Computed values

Q: What does r2SCAN give for NaLiBa₂Nb₄O₁₂ (I4/mmm) (at 3 GPa)?
A: The a-axis lattice constant is 7.980 angstrom, the lattice parameter c is 8.004 angstrom, the volumetric mass density is 5.656 g/cm^3, the mean NN distance is 2.140 angstrom, the smallest first-neighbour distance of lithium is 2.570 angstrom and the first-shell Li bond distance (max.) is 2.939 angstrom.

As measured, CBr2Se4 (Pna21) has a = 21.169, b = 4.176, c = 8.496 Å (diffraction, on the paper's own axes).
Q: What does r2SCAN+D3(BJ) give for CBr₂Se₄ (Pna2₁) (at 0.5 GPa)?
A: The a-axis lattice constant is 20.70 angstrom, the b-axis lattice constant is 4.080 angstrom, the lattice parameter c is 8.626 angstrom, the volumetric mass density is 4.446 g/cm^3, the mean NN distance is 2.125 angstrom and the smallest first-neighbour distance of carbon is 1.835 angstrom.

Q: What does r2SCAN give for IrRh (Pmmn)?
A: The a-axis lattice constant is 2.699 angstrom, the b-axis lattice constant is 3.823 angstrom, the lattice parameter c is 5.406 angstrom, the volumetric mass density is 17.57 g/cm^3, the mean NN distance is 2.691 angstrom and the shortest interatomic distance d_min is 2.691 angstrom.

Measurements on Bi2ZnB2O7 (Pba2) find a = 10.823, b = 11.016, c = 4.884 Å (293 K, diffraction, on the paper's own axes).
Q: What does PBE0 give for Bi₂ZnB₂O₇ (Pba2)?
A: The a-axis lattice constant is 10.846 angstrom, the b-axis lattice constant is 11.050 angstrom and the lattice parameter c is 4.896 angstrom.

Q: What does r2SCAN give for Ac₃O₄Br (P4/mmm)?
A: The a-axis lattice constant is 4.235 angstrom, the lattice parameter c is 9.870 angstrom, the volumetric mass density is 7.739 g/cm^3 and the mean NN distance is 2.586 angstrom.

Experimentally, Mg3(PO4)2 (P21/c) has a = 5.079 Å (298 K, powder XRD, on the paper's own axes).
Task: estimate the HSE06 result for farringtonite Mg₃(PO₄)₂ (P2₁/c).
Answer: a-axis lattice constant 5.077 angstrom, b-axis lattice constant 8.245 angstrom, lattice parameter c 8.860 angstrom and beta 120.45 deg

Q: What does r2SCAN give for NaSr₂AcTe₂Se₂ (P2/m) (+3% uniaxial strain along [010])?
A: The a-axis lattice constant is 7.913 angstrom, the b-axis lattice constant is 4.691 angstrom, the lattice parameter c is 7.956 angstrom, the volumetric mass density is 5.062 g/cm^3, the mean NN distance is 3.201 angstrom and the smallest first-neighbour distance of selenium is 3.188 angstrom.

Task: estimate the PBEsol result for a slab model of the (100) surface of CaInN (about 11 Å thick (on the ordered crystal's own axes)).
Answer: a-axis lattice constant 3.622 angstrom, b-axis lattice constant 8.160 angstrom, mean NN distance 2.150 angstrom and separation of the outermost nuclei along the surface normal 9.531 angstrom

Task: estimate the HSE06 result for Ca₄ZnO₅ (I4).
Answer: a-axis lattice constant 7.390 angstrom, lattice parameter c 4.784 angstrom, volumetric mass density 3.886 g/cm^3, mean NN distance 2.241 angstrom, smallest first-neighbour distance of zinc 2.050 angstrom and first-shell Zn bond distance (max.) 2.255 angstrom

Q: What does PBEsol give for chromium incorporated on the iron sublattice in Fe₂AlGe (Fm3̄m) (1 in 16)?
A: The a-axis lattice constant is 5.673 angstrom, the mean dopant–neighbour distance over the 8 closest atoms is 2.514 angstrom and the volumetric strain based on volume per atom is 0.975 %.

When LiZnN (F-43m) is measured, a = 4.877 Å (fluorite type).
Task: estimate the PBE result for LiZnN (F-43m).
Answer: a-axis lattice constant 4.920 angstrom

Task: estimate the r2SCAN result for MgAu14Al (P4/mmm).
Answer: a-axis lattice constant 5.800 angstrom and lattice parameter c 8.213 angstrom

Q: What does r2SCAN give for InGa₃N₂As₂ (R3m) (at 8 GPa) (remark: doubtful: the cell's symmetry or starting geometry may have kept it from a lower structure)?
A: The a-axis lattice constant is 3.547 angstrom, the lattice parameter c is 36.55 angstrom, the volumetric mass density is 6.279 g/cm^3, the mean NN distance is 2.136 angstrom, the smallest first-neighbour distance of indium is 2.114 angstrom and the first-shell In bond distance (max.) is 2.114 angstrom.

Task: estimate the r2SCAN result for antimony incorporated on the germanium sublattice (site 3 of 3) in ScMn₆Ge₆ (P6/mmm) (1 in 18).
Answer: a-axis lattice constant 5.121 angstrom, lattice parameter c 8.155 angstrom, mean dopant–neighbour distance over the 8 closest atoms 2.724 angstrom and volumetric strain based on volume per atom 1.043 %

Q: What does HSE06 give for NaRuF₆ (P312)?
A: The a-axis lattice constant is 5.276 angstrom, the lattice parameter c is 5.007 angstrom, the volumetric mass density is 3.275 g/cm^3 and the mean NN distance is 1.917 angstrom.

Q: What does PBEsol give for Ta₆NiPt₃ (Amm2) (+0.75% biaxial strain in the (100) plane)?
A: The a-axis lattice constant is 4.621 angstrom, the b-axis lattice constant is 4.686 angstrom, the lattice parameter c is 15.13 angstrom, the volumetric mass density is 17.54 g/cm^3, the mean NN distance is 2.700 angstrom and the smallest first-neighbour distance of platinum is 2.648 angstrom.

Measurements on CdCr2O4 (Fd-3m) find a = 8.58 Å (spinel).
Q: What does rev-vdW-DF2 give for spinel CdCr₂O₄ (Fd3̄m)?
A: The a-axis lattice constant is 8.617 angstrom.

In experiments on SrO2 (I4/mmm), the density is 4.78 g/cm³.
Task: estimate the HSE06 result for SrO₂ (C2/c).
Answer: a-axis lattice constant 7.156 angstrom, b-axis lattice constant 3.876 angstrom, lattice parameter c 7.441 angstrom, volumetric mass density 4.345 g/cm^3, mean NN distance 1.835 angstrom and β angle of the conventional unit cell 117.6 deg

Task: estimate the r2SCAN+D3(BJ) result for silicon incorporated on the nitrogen sublattice in VNCl₄ (P1̄) (1 in 6).
Answer: a-axis lattice constant 6.033 angstrom, b-axis lattice constant 6.830 angstrom, lattice parameter c 7.661 angstrom and volumetric strain based on volume per atom 1.644 %

In experiments on BaSnO3 (Pm-3m), a = 4.116 Å (cubic).
Task: estimate the r2SCAN+rVV10 result for cubic BaSnO₃ (Pm3̄m).
Answer: a-axis lattice constant 4.118 angstrom

Q: What does r2SCAN give for Cs₂MgPb (Cmcm)?
A: The a-axis lattice constant is 12.27 angstrom, the b-axis lattice constant is 9.163 angstrom and the lattice parameter c is 6.984 angstrom.

In experiments on Ti (P63/mmc), a = 2.95, c = 4.68 Å (hcp, 298 K) and the density is 4540 kg/m³, or 4.54 g/cm³ (at STP).
Task: estimate the r2SCAN result for α-Ti (P63/mmc).
Answer: a-axis lattice constant 2.936 angstrom, lattice parameter c 4.635 angstrom, volumetric mass density 4.594 g/cm^3, mean NN distance 2.871 angstrom and mean bond length at the Ti site for 12-fold coordination 2.904 angstrom

In the lab, Eu3Bi2S4F4 (I4/mmm) shows a = 4.077, c = 32.433 Å (tetragonal 3244-type, 300 K, powder XRD).
Task: estimate the rVV10 result for Eu3Bi2S4F4 (I4/mmm).
Answer: a-axis lattice constant 4.098 angstrom, lattice parameter c 32.32 angstrom, volumetric mass density 6.595 g/cm^3, mean NN distance 2.603 angstrom and average interlayer spacing 16.16 angstrom

Task: estimate the r2SCAN result for strontium incorporated on the potassium sublattice (10-fold site) in K₃PdH₅ (P4/mbm) (1 in 12).
Answer: a-axis lattice constant 7.306 angstrom, lattice parameter c 5.791 angstrom, mean dopant–neighbour distance over the 10 closest atoms 2.763 angstrom and volumetric strain based on volume per atom -0.986 %

Q: What does r2SCAN give for mercury incorporated on the copper sublattice in MgCu₂SiSe₄ (Pmn2₁) (1 in 8)?
A: The a-axis lattice constant is 7.912 angstrom, the b-axis lattice constant is 6.938 angstrom, the lattice parameter c is 6.564 angstrom, the mean dopant–neighbour distance over the 4 closest atoms is 2.759 angstrom and the volumetric strain based on volume per atom is 2.512 %.

Q: What does r2SCAN give for RbInAs (C2/m)?
A: The a-axis lattice constant is 11.40 angstrom, the b-axis lattice constant is 4.407 angstrom and the lattice parameter c is 8.101 angstrom.

Task: estimate the PBEsol result for MgCu₂SiSTe₃ (Cm).
Answer: a-axis lattice constant 8.390 angstrom, b-axis lattice constant 8.374 angstrom, lattice parameter c 6.939 angstrom, volumetric mass density 5.000 g/cm^3, mean NN distance 2.376 angstrom and β angle of the conventional unit cell 125.9 deg

Task: estimate the r2SCAN+rVV10 result for GeBi₂SeTe₃ (R3m).
Answer: a-axis lattice constant 4.265 angstrom, lattice parameter c 41.60 angstrom, volumetric mass density 7.238 g/cm^3, mean NN distance 2.958 angstrom, smallest first-neighbour distance of germanium 2.829 angstrom and first-shell Ge bond distance (max.) 3.197 angstrom

Task: estimate the r2SCAN result for gold incorporated on the rhodium sublattice (site 4 of 4) in RuRh₇Pt₄ (P3̄m1) (3.57% Au).
Answer: a-axis lattice constant 2.724 angstrom, lattice parameter c 26.74 angstrom, mean dopant–neighbour distance over the 12 closest atoms 2.741 angstrom and volumetric strain based on volume per atom 0.517 %

When UAs2 (P4/nmm) is measured, a = 3.954, c = 8.116 Å (Cu2Sb type (C38), X-ray powder diffraction).
Q: What does PBEsol give for UAs₂ (P4/nmm)?
A: The a-axis lattice constant is 3.910 angstrom and the lattice parameter c is 7.910 angstrom.

Experiment gives PdSe (P42/mbc) a = 11.565, c = 6.998 Å.
Q: What does B3LYP give for PdSe (P4₂/mbc)?
A: The a-axis lattice constant is 11.867 angstrom and the lattice parameter c is 7.205 angstrom.

Q: What does r2SCAN give for LuNbN₂ (P6₃/mmc)?
A: The a-axis lattice constant is 3.145 angstrom, the lattice parameter c is 10.88 angstrom, the volumetric mass density is 10.55 g/cm^3 and the mean NN distance is 2.258 angstrom.